Simulation summary

Formula; Symmetry; System; measured; Functional; Result
defect chalcopyrite In2CdTe4; -; -; -; PBEsol; compression modulus 26 GPa
hexagonal BeSc2BS; P-6m2, No. 187; -; -; r2SCAN; net spin moment 0.0 μB per atom
monoclinic Zn2As3Br; Cc, No. 9; -; -; r2SCAN; CBM effective mass 0.53 mₑ
ZnTi3C2 MAX phase; -; -; -; r2SCAN; compression modulus 155 GPa
trigonal Bi6Au2U; P-3m1, No. 164; -; -; r2SCAN; "highest magnetic moment on any atom 2.50 μB; saturation magnetisation μ_0M_s 0.00 T; spin polarization ratio at the Fermi energy (absolute value) 0.0 %; min(E_non-FM) − E_FM -24 meV per magnetic atom"
cubic ZnLa; Pm-3m, No. 221; -; -; PBEsol; compression modulus 53 GPa
orthorhombic SnCdCa2S4; Pmm2, No. 25; gap: HSE06, wavelength: 589, thickness: 500; -; r2SCAN with independent particles and HSE06's gap, at long wavelengths; "independent-particle refractive index in the long-wavelength limit 2.89; Δn(ω→0) in the IPA 0.066"
tetragonal SiO2; I4_1/amd, No. 141; -; SiO2 (P3221): volume 13.03 Å³/atom (diffraction); non-SCC DFTB (tight binding); average volume per atom 8 Å³ per atom